Computed values

formula; symmetry; functional; mean atomic volume [Å³/atom]; lab value
C₆H₄N₈O₃; C2/c, monoclinic; r²SCAN+rVV10; 10.3; volume 11.09 Å³/atom (293 K, diffraction)
PbBi2NiO6; R3; r²SCAN+U; 13.9; -
Ga₄Au₄PdNi₃Pt₄; I4mm, tetragonal; PET-OMat-S (machine-learned potential); 14.9; -
C₁₀H₁₀O₆; P-1, triclinic; r²SCAN+rVV10; 8.6; volume 9.31 Å³/atom (296 K, diffraction)